First-principles data

| Compound | Space group | Theory | Isochoric heat capacity CV at T = 50 K [J/(mol K)] | Isochoric heat capacity CV at T = 100 K [J/(mol K)] | Isochoric heat capacity CV at T = 200 K [J/(mol K)] | Isochoric heat capacity CV at T = 298 K [J/(mol K)] | Isochoric heat capacity CV at T = 600 K [J/(mol K)] | Isochoric heat capacity CV at T = 1000 K [J/(mol K)] | experiment |
|---|---|---|---|---|---|---|---|---|---|
| PdNi₂F₆ | P3̄1m, no. 162 | r2SCAN+U | 29.7 | 86.4 | 160.2 | 189.9 | 215.1 | 221.4 | - |
| Sr2PdIrO6 | C2/m | r2SCAN | 39 | 95 | 164 | 199 | 234 | 244 | - |
| YAuTe2 | R3m | r2SCAN+rVV10 | 53.6 | 81.6 | 94.4 | 97.2 | 99.2 | 99.6 | - |
| Pb₂TeO₅ | C2/c, no. 15 | r2SCAN | 48.0 | 84.8 | 135.2 | 161.6 | 188.0 | 195.2 | - |
| TiP-type ZrAs | - | r2SCAN | 11.8 | 30.2 | 43.4 | 46.8 | 49.0 | 49.6 | - |
| HgCuAgSiS₄ | I4̄, no. 82 | r2SCAN | 64.8 | 110.4 | 160.0 | 178.4 | 193.6 | 197.6 | - |
| BiSiTe₃ | R3̄, no. 148 | r2SCAN+rVV10 | 64.0 | 92.5 | 111.5 | 118.0 | 123.0 | 124.0 | - |
| Ni₂₀Zr₃B₆ | Fm3̄m, no. 225 | r2SCAN | 93 | 310 | 534 | 621 | 696 | 713 | - |
| ZnMnO₅P | C2/c, no. 15 | r2SCAN+U | 24.0 | 60.0 | 108.0 | 137.6 | 176.0 | 190.4 | - |
| MoLiO₂ | R3̄m, no. 166 | r2SCAN+U | 8.8 | 28.4 | 61.2 | 78.0 | 93.6 | 97.6 | - |
| Al2SiO5 | Pnnm | r2SCAN | 6.4 | 30.4 | 84.0 | 121.6 | 172.0 | 188.0 | heat capacity 123 J/(mol K) (andalusite, 295 K) |
| RuNiSbO₆ | P3̄1c, no. 163 | r2SCAN+U | 18.9 | 58.5 | 124.2 | 163.8 | 206.1 | 216.9 | - |
| InMnAg₂Se₄ | I4̄, no. 82 | r2SCAN+rVV10 | 88.8 | 147.2 | 183.2 | 192.0 | 197.6 | 199.2 | - |
| Pd₃S₂ | R32, no. 155 | r2SCAN | 34.0 | 75.0 | 107.0 | 116.0 | 122.5 | 124.0 | - |
| TaY₃O₇ | C222₁, no. 20 | r2SCAN | 34 | 94 | 176 | 216 | 256 | 267 | - |
| Zn₂KRbSb₂ | P3̄m1, no. 164 | r2SCAN+rVV10 | 76.8 | 119.4 | 140.4 | 145.2 | 148.8 | 149.4 | - |
| GaInMnO₄ | Imma, no. 74 | r2SCAN+U | 18.9 | 55.3 | 110.6 | 137.9 | 163.8 | 170.8 | - |
| RhMnBaO₆ | P312, no. 149 | r2SCAN | 32.4 | 71.1 | 134.1 | 171.0 | 207.9 | 218.7 | - |
| Zn₇P₁₀ | Fdd2, no. 43 | r2SCAN | 99 | 209 | 328 | 372 | 410 | 418 | - |
| RbP₄N₇ | Pnma, no. 62 | r2SCAN | 22 | 58 | 122 | 170 | 246 | 277 | - |
| SrBiO2(NO3) | Cm | r2SCAN | 46.4 | 84.8 | 123.2 | 144.0 | 176.0 | 189.6 | - |
| In₂Te₃ | Imm2, no. 44 | r2SCAN+rVV10 | 66.5 | 100.5 | 117.5 | 121.5 | 124.0 | 124.5 | heat capacity 124.7 J/(mol K) (orthorhombic ordered metal-deficient zinc blende, powder, 298.15 K, Tian-Calvet and relaxation calorimetry) |
| SnCa₄S₅ | I4, no. 79 | r2SCAN | 56 | 147 | 215 | 233 | 245 | 248 | - |
| Pd₄S | P4̄2₁c, no. 114 | r2SCAN | 45.0 | 86.0 | 111.5 | 118.5 | 123.0 | 124.0 | heat capacity 120 J/(mol K) (298.15 K, adiabatic calorimetry) |